{"compound": "δ′-Al₃Li", "method": "DFT (r2SCAN)", "V/N [Å³/atom]": 16.0}
{"compound": "NaReO3", "space_group": "Fd-3m", "system": "no spin", "method": "DFT (r2SCAN)", "V/N [Å³/atom]": 13.3}
{"compound": "CuLa₂CsTe₄", "space_group": "#63", "method": "DFT (r2SCAN)", "V/N [Å³/atom]": 36.8}
{"compound": "LaPd2P2", "space_group": "I4/mmm", "method": "DFT (r2SCAN)", "V/N [Å³/atom]": 17.6}
{"compound": "ScNbI6", "space_group": "P2/m", "method": "r2SCAN+D4", "V/N [Å³/atom]": 37.5}
{"compound": "CsRbK2F4", "space_group": "P4/mmm", "method": "BEEF-vdW", "V/N [Å³/atom]": 24.5}
{"compound": "B1 NaBr", "method": "DFT (r2SCAN)", "V/N [Å³/atom]": 26.1, "experiment": "volume 26.65 Å³/atom (305 K, diffraction)"}
{"compound": "ordered HgS₀.₅Se₀.₅", "space_group": "#31", "method": "MACE-MPA-0 (machine-learned potential)", "V/N [Å³/atom]": 29.0}